DFT results

Ni5GeP (P4/mmm) | DFT (r2SCAN) | real part of the dielectric constant at a wavelength of 633 nm -6.3 | absorptive part ε2 of the complex permittivity for 633 nm light 19
Cs₃KNp₂Te₆ (C2/m) | r2SCAN+rVV10 | barycentre of the filled part of the Np 5f band referenced to the valence band edge Ev -0.81 eV | Te 5s electron count per atom (filled states) 1.7 | barycentre of the filled part of the Te 5s band referenced to the valence band edge Ev -9.72 eV | Te 5p electron count per atom (filled states) 4.7 | barycentre of the filled part of the Te 5p band referenced to the valence band edge Ev -1.14 eV
CoPd2ZrO6 (P-1) | r2SCAN+U | theoretical smallest direct gap 0.22 eV
Cu₂CoSiO₅ (C2/m) | r2SCAN+U | O 2p electron count per atom (filled states) 5.2 | barycentre of the filled part of the O 2p band referenced to the valence band edge Ev -4.36 eV
Rb2TeI6 (Fm-3m), on the r2SCAN+rVV10 structure | r2SCAN+rVV10 with independent particles and HSE06's gap, where absorption reaches 1 per μm (remark: by direct transitions alone, 0.39 eV above the indirect gap) | theoretical optical band gap 2.10 eV; vs measured: Rb2TeI6 (P4/mnc): optical gap = 1.43 eV (optical)
ScGa₅Al₂N₈ (Cm), V_N⁰ (site 4 of 8), supercell size: 32 atoms | r2SCAN-L (remark: doubtful: a missing or small moment may come from starting with too little spin, or none) | theoretical max. energy gap near EF 1.743 eV | theoretical occupied-unoccupied gap 0.000 eV
Pb₂CeS₄ (Pbam) | r2SCAN+rVV10 | average Bader volume per Pb atom 24.9 Å^3 | average Bader volume per Ce atom 18.6 Å^3 | average Bader volume per S atom 29.3 Å^3
CaMgMnTi3O8 (R3m) | DFT (r2SCAN) | D_calc 4.00 g/cc | decomposition energy (negative if stable) 108 meV per atom | cohesive energy (E_coh) 6.13 eV/atom | N(EF) 0.20 per eV per atom